Calculated properties

Sr substituting for La in LaN3O6 (R3m) (1 in 5) was studied in PBEsol, where its lattice constant a equals 10.36 Å, its lattice constant c equals 4.274 Å, its mean distance from the doped site to its 9 nearest neighbours equals 2.647 Å and its change in volume per atom equals 0.749 %.
Within PBEsol, alpha-Ta2C (P-3m1) is found to have a lattice constant a of 3.097 Å, a lattice constant c of 4.923 Å, a density of 15.18 g/cm³, a mean distance to the nearest neighbour of 2.179 Å, a shortest distance from C to its first shell of neighbours of 2.179 Å and a longest distance from C to its first shell of neighbours of 2.179 Å. As measured, it has a = 3.097, c = 4.94 Å and a density of 15.1 g/cm³ (298 K).
NiCuAl2 (P4/mmm) was studied in PBE, where its lattice constant a equals 2.924 Å, its lattice constant c equals 5.951 Å, its density equals 5.752 g/cm³, its mean distance to the nearest neighbour equals 2.527 Å and its shortest distance between two atoms equals 2.506 Å.
Within PBEsol, B2AsSb (P-4m2) (under 4 GPa pressure) is found to have a lattice constant a of 3.498 Å, a lattice constant c of 4.971 Å, a density of 5.960 g/cm³, a mean distance to the nearest neighbour of 2.118 Å, a shortest distance from Sb to its first shell of neighbours of 2.206 Å and a longest distance from Sb to its first shell of neighbours of 2.206 Å.
HgZn2SeTe2 (I-4m2) was studied in PBEsol, where its lattice constant a equals 4.296 Å, its lattice constant c equals 18.24 Å, its density equals 6.567 g/cm³ and its mean distance to the nearest neighbour equals 2.590 Å.
silver (Fm-3m) was studied in PBEsol, where its lattice constant a equals 4.051 Å, its density equals 10.78 g/cm³, its mean distance to the nearest neighbour equals 2.865 Å and its shortest distance from Ag to another atom equals 2.865 Å. In experiments on Ag (Fm-3m), a = 4.086 Å (fcc) and the density is 10.5 g/cm³ (pure).
Within PBEsol, antifluorite rubidium selenide (Fm-3m) (under 0.5 GPa pressure) is found to have a lattice constant a of 7.868 Å, a density of 3.408 g/cm³, a mean distance to the nearest neighbour of 3.407 Å, a shortest distance from Rb to its first shell of neighbours of 3.407 Å, a longest distance from Rb to its first shell of neighbours of 3.407 Å and a change in volume of -2.989 %. Experiment gives Rb2Se (Fm-3m) at ambient pressure a = 8.019 Å (diffraction) and a density of 3.22 g/cm³.
Ca2PI (R-3m) (ε_biax = -1.6% in the (11-20) plane) was studied in PBEsol, where its lattice constant a equals 4.207 Å, its lattice constant c equals 21.64 Å, its density equals 3.532 g/cm³, its mean distance to the nearest neighbour equals 2.912 Å, its shortest distance from Ca to its first shell of neighbours equals 2.793 Å and its longest distance from Ca to its first shell of neighbours equals 2.822 Å. Measurements on unstrained Ca2PI (R-3m) find a = 4.31 Å.